Computed values

crystal  symmetry  theory  remark  result  expt.
Fr2AgAmI6  Fm-3m, no. 225  r2SCAN+rVV10  -  E above hull 6 meV atom⁻¹; density of states at the Fermi level 0.54 per eV per atom; γ_band 12.7 mJ/(mol K²); theoretical density 5.89 g cm⁻³; heat of formation with spin-orbit effects included -1.306 eV atom⁻¹  -
Rh2CuGe  Fm-3m, no. 225  DFT-r2SCAN  -  E above hull 0.0 meV atom⁻¹; cohesive energy Ec 5.06 eV atom⁻¹; density of states at the Fermi level 0.36 per eV per atom; γ_band 3.40 mJ/(mol K²); theoretical density 10.88 g cm⁻³  -
TaRu5Si4  P4/mmm, no. 123  DFT-r2SCAN  -  E above hull 18 meV atom⁻¹; cohesive energy Ec 6.43 eV atom⁻¹; density of states at the Fermi level 0.35 per eV per atom; γ_band 8.3 mJ/(mol K²); theoretical density 10.2 g cm⁻³; heat of formation with spin-orbit effects included -0.616 eV atom⁻¹  -
Fe2TiAl  P4/mmm, no. 123  DFT-r2SCAN  -  E above hull 89 meV atom⁻¹; cohesive energy Ec 4.62 eV atom⁻¹; density of states at the Fermi level 0.52 per eV per atom; γ_band 4.88 mJ/(mol K²); theoretical density 5.91 g cm⁻³  -
Ag3SnSe2S2  C2, no. 5  r2SCAN+rVV10  -  E above hull 63 meV atom⁻¹; cohesive energy Ec 3.27 eV atom⁻¹; density of states at the Fermi level 0.70 per eV per atom; γ_band 13.20 mJ/(mol K²); theoretical density 5.52 g cm⁻³; heat of formation with spin-orbit effects included -0.204 eV atom⁻¹  -
Er5Au2Bi  I4/mcm, no. 140  DFT-r2SCAN  4f levels left out  E above hull 12 meV atom⁻¹; density of states at the Fermi level 0.78 per eV per atom; γ_band 14.80 mJ/(mol K²); theoretical density 11.5 g cm⁻³; heat of formation with spin-orbit effects included -0.814 eV atom⁻¹  -
NiPd5Au2  Pbam, no. 55  DFT-r2SCAN  -  E above hull 24 meV atom⁻¹; cohesive energy Ec 4.04 eV atom⁻¹; density of states at the Fermi level 0.63 per eV per atom; γ_band 11.84 mJ/(mol K²); theoretical density 13.47 g cm⁻³; heat of formation with spin-orbit effects included -0.051 eV atom⁻¹  -
K3CeF8  Pm-3m, no. 221  DFT-r2SCAN  -  E above hull 58 meV atom⁻¹; cohesive energy Ec 4.32 eV atom⁻¹; density of states at the Fermi level 0.81 per eV per atom; γ_band 22.8 mJ/(mol K²); theoretical density 3.24 g cm⁻³  -
Zr5Ga2Bi2  Cmce, no. 64  DFT-r2SCAN  -  E above hull 2 meV atom⁻¹; cohesive energy Ec 4.91 eV atom⁻¹; density of states at the Fermi level 0.70 per eV per atom; γ_band 14.85 mJ/(mol K²); theoretical density 8.34 g cm⁻³; heat of formation with spin-orbit effects included -0.600 eV atom⁻¹  -
Sr8In2Sn  Immm  DFT-r2SCAN  -  E above hull 98 meV atom⁻¹; cohesive energy Ec 2.40 eV atom⁻¹; density of states at the Fermi level 0.36 per eV per atom; γ_band 9.2 mJ/(mol K²); theoretical density 4.02 g cm⁻³; heat of formation with spin-orbit effects included -0.359 eV atom⁻¹  -
Mg2ZnGa  P4/mmm, no. 123  DFT-r2SCAN  -  E above hull 73 meV atom⁻¹; cohesive energy Ec 2.02 eV atom⁻¹; density of states at the Fermi level 0.33 per eV per atom; γ_band 3.12 mJ/(mol K²); theoretical density 4.24 g cm⁻³  -
ReB2-type RuB2  -  DFT-r2SCAN  -  E above hull 16 meV atom⁻¹; cohesive energy Ec 6.52 eV atom⁻¹; density of states at the Fermi level 0.35 per eV per atom; γ_band 2.43 mJ/(mol K²); theoretical density 7.66 g cm⁻³  RuB2 (Pmmn): Sommerfeld coefficient 1.65 mJ/(mol K²) (from 0.085 to 3 K, from the heat capacity, on a polycrystal), density 7.567 g/cm³ (X-ray)
LaPtGa  Pnma  DFT-r2SCAN  -  E above hull 0.0 meV atom⁻¹; cohesive energy Ec 5.27 eV atom⁻¹; density of states at the Fermi level 0.50 per eV per atom; γ_band 3.57 mJ/(mol K²); theoretical density 10.35 g cm⁻³; heat of formation with spin-orbit effects included -1.112 eV atom⁻¹  -
Sr2Pt2Sb  Immm  r2SCAN+rVV10  -  E above hull 41 meV atom⁻¹; cohesive energy Ec 4.80 eV atom⁻¹; density of states at the Fermi level 0.18 per eV per atom; γ_band 2.05 mJ/(mol K²); theoretical density 9.33 g cm⁻³; heat of formation with spin-orbit effects included -0.973 eV atom⁻¹  -
YRhCu  Cmcm  DFT-r2SCAN  -  E above hull 47 meV atom⁻¹; cohesive energy Ec 5.03 eV atom⁻¹; density of states at the Fermi level 0.44 per eV per atom; γ_band 3.12 mJ/(mol K²); theoretical density 7.94 g cm⁻³  -
Pd6Zn  R-3m, no. 166  DFT-r2SCAN  -  E above hull 70 meV atom⁻¹; cohesive energy Ec 3.87 eV atom⁻¹; density of states at the Fermi level 1.18 per eV per atom; γ_band 19.46 mJ/(mol K²); theoretical density 11.27 g cm⁻³  -
Cu2Zn  I4_1/amd, no. 141  DFT-r2SCAN  -  E above hull 3 meV atom⁻¹; cohesive energy Ec 3.17 eV atom⁻¹; density of states at the Fermi level 0.28 per eV per atom; γ_band 1.98 mJ/(mol K²); theoretical density 8.81 g cm⁻³  -
La4CoCu3  Pmm2  DFT-r2SCAN  -  E above hull 55 meV atom⁻¹; cohesive energy Ec 4.10 eV atom⁻¹; density of states at the Fermi level 0.82 per eV per atom; γ_band 15.44 mJ/(mol K²); theoretical density 6.83 g cm⁻³  -
Ca2LaCu2Ge2  R-3m, no. 166  r2SCAN+rVV10  -  E above hull 70 meV atom⁻¹; cohesive energy Ec 4.14 eV atom⁻¹; density of states at the Fermi level 0.61 per eV per atom; γ_band 10.01 mJ/(mol K²); theoretical density 4.62 g cm⁻³  -
Rb2LiEuI6  Fm-3m, no. 225  r2SCAN+rVV10  -  E above hull 60 meV atom⁻¹; cohesive energy Ec 2.93 eV atom⁻¹; density of states at the Fermi level 0.65 per eV per atom; γ_band 15.4 mJ/(mol K²); theoretical density 4.30 g cm⁻³; heat of formation with spin-orbit effects included -1.484 eV atom⁻¹  -
Y6RhSn2  P-62m, no. 189  DFT-r2SCAN  -  E above hull 50 meV atom⁻¹; cohesive energy Ec 4.77 eV atom⁻¹; density of states at the Fermi level 0.73 per eV per atom; γ_band 15.48 mJ/(mol K²); theoretical density 5.81 g cm⁻³; heat of formation with spin-orbit effects included -0.693 eV atom⁻¹  -
MoIn4  Im-3m, no. 229  DFT-r2SCAN  -  E above hull 0.0 meV atom⁻¹; cohesive energy Ec 3.10 eV atom⁻¹; density of states at the Fermi level 0.07 per eV per atom; γ_band 0.80 mJ/(mol K²); theoretical density 7.18 g cm⁻³  -
CrPt6Ga  P4/mmm, no. 123  DFT-r2SCAN  -  E above hull 20 meV atom⁻¹; cohesive energy Ec 5.44 eV atom⁻¹; density of states at the Fermi level 1.16 per eV per atom; γ_band 21.92 mJ/(mol K²); theoretical density 18.02 g cm⁻³; heat of formation with spin-orbit effects included -0.366 eV atom⁻¹  -
Sc4Ni3Al16  P4/mmm, no. 123  DFT-r2SCAN  -  E above hull 31 meV atom⁻¹; cohesive energy Ec 4.31 eV atom⁻¹; density of states at the Fermi level 0.23 per eV per atom; γ_band 12.7 mJ/(mol K²); theoretical density 3.50 g cm⁻³  -